Simulation summary

monoclinic CrP4 (space group C2/c, No. 15) by vdW-DF3-opt2 => longitudinal sound speed 8.26 km/s, S-wave velocity VS 5.13 km/s, Debye temperature θD 676 K
body-centered tetragonal NbO2 (space group I41/a, No. 88) by DFT-PBE => longitudinal sound speed 7.45 km/s, S-wave velocity VS 3.77 km/s, Debye temperature θD 548 K [measured: longitudinal speed of sound = 7.877 km/s (tetragonal, 298 K, Hill average from single-crystal constants, ultrasonic pulse), transverse speed of sound = 4.041 km/s (tetragonal, 296 K, Hill average from single-crystal constants, ultrasonic pulse), Debye temperature = 591 K (single crystal, 295 K, from elastic constants, ultrasonic pulse transit times)]